Computed values

PBE run on GeSi2O6 (space group C222), +1.6% uniaxial strain along [001] (remark: doubtful: the differences between the cells may be largely numerical noise or rounding) finished: mean electron mass = 0.54 m_e
PBEsol run on cubic perovskite lead metastannate (space group No. 221) finished: Poisson's ratio (Hill average) = 0.265, longitudinal speed of sound in a polycrystal = 5.576 km/s, transverse speed of sound in a polycrystal = 3.152 km/s, elastic Debye temperature = 434.9 K
PBE force theorem, Monte Carlo run on Cr5O8 (space group No. 12), transition: Curie finished: Curie temperature by the force theorem = 358 K
r2SCAN+rVV10 run on ditellurium iodide (Te2I) (space group No. 123) finished: density = 6.31 g/cm³, energy above competing phases = 145 meV/atom, cohesive energy = 2.08 eV/atom, states at Fermi level = 0.54 per eV per atom; vs experimental value: Te2I (Pnma): density = 5.88 g/cm³ (single crystal, X-ray density, X-ray diffraction)
r2SCAN+rVV10 run on bismuthyl iodate (BiO(IO3)) (space group No. 29) finished: lowest optical vibration at Γ = 48 cm⁻¹, highest vibration at Γ, with the longitudinal shift = 779 cm⁻¹, least principal static permittivity = 17.53
r2SCAN run on hcp elemental gallium (space group No. 194) finished: energy of formation = 0.16 eV/atom
r2SCAN run on Sr5P2Cl4 (space group No. 10) finished: volume = 32.4 Å³/atom
r2SCAN run on NaTl-type lithium aluminide, -2% uniaxial deformation along [110] (remark: doubtful: the k-mesh, or the interpolation on it, may be too coarse) finished: phonon-limited resistivity at 300 K = 36.2 μΩ cm; vs experimental value: unstrained LiAl (Fd-3m): resistivity = 21 μΩ cm (295 K)
HSE06 run on Ca3La(BO3)3 (space group No. 40) finished: theoretical band gap = 6.05 eV
PBEsol run on stishovite (SiO2) (space group P42/mnm), at 8 GPa finished: elastic constant C13 = 207.7 GPa, elastic constant C33 = 759.4 GPa, elastic constant C44 = 255.5 GPa, Poisson's ratio (Hill average) = 0.228, longitudinal speed of sound in a polycrystal = 12.00 km/s, transverse speed of sound in a polycrystal = 7.121 km/s; vs experimental value: SiO2 (stishovite (rutile structure), P42/mnm) at ambient pressure: C13 = 203 GPa (298 K), C33 = 776 GPa (298 K), C44 = 252 GPa (298 K); SiO2 (stishovite, P42/mnm) at ambient pressure: Poisson's ratio = 0.217, longitudinal speed of sound = 11.771 km/s (single crystal, 298 K, Hill average from single-crystal constants, Brillouin scattering), transverse speed of sound = 6.898 km/s (298 K, ultrasonic pulse)
r2SCAN+rVV10 run on BeB2CN4 (space group No. 8) finished: mean electron mass = 0.85 m_e
PBEsol run on NiCu2Hg (space group No. 123) finished: bulk modulus = 157 GPa
r2SCAN+rVV10, from the optical spectrum run on BaAuO2 (space group No. 123) finished: plasma energy of the free electrons = 4.85 eV
r2SCAN run on IrGeAs (space group Pmn21) finished: net moment = 0.00 μB/atom
PBEsol run on WRe (space group No. 221) finished: phonon-limited resistivity at 300 K = 22.3 μΩ cm
r2SCANh run on BaBe4O5 (space group C2) finished: volume = 10.0 Å³/atom
r2SCAN run on ScTi2O4 (space group No. 139) finished: largest atomic moment = 0.57 μB, magnetisation = 0.00 T, size of the spin polarisation at Fermi level = 0.0 %, lead of parallel spins over the best other order = -17.8 meV per magnetic atom
r2SCAN+U run on Ac2NiMnO6 (space group No. 164) (remark: the magnetic order is undecided) finished: largest atomic moment = 2.76 μB, magnetisation = 0.03 T, lead of parallel spins over the best other order = 0.0 meV per magnetic atom
r2SCANh run on Li4MoO5 (space group No. 79) finished: theoretical band gap = 4.24 eV
r2SCAN+rVV10 run on SnTaOF5 (space group No. 2) finished: density = 5.91 g/cm³, energy above competing phases = 15 meV/atom, cohesive energy = 5.44 eV/atom
PBEsol run on La2Te2S (space group No. 164) finished: volume = 34.5 Å³/atom
PET-MAD-S 1.6 (machine-learned potential) run on AgIn (space group P-6m2) finished: lowest optical phonon at the zone centre (negative if imaginary) = 70.40 cm⁻¹
r2SCAN run on HfSeS (space group No. 160) finished: density = 6.25 g/cm³, energy above competing phases = 5 meV/atom, cohesive energy = 5.62 eV/atom
HSE06@PBE run on calcium dichloride (CaCl2), 2D form, 2L, θ = 0°, Cl aligned over a deeper Cl atom finished: ionization energy = 9.03 eV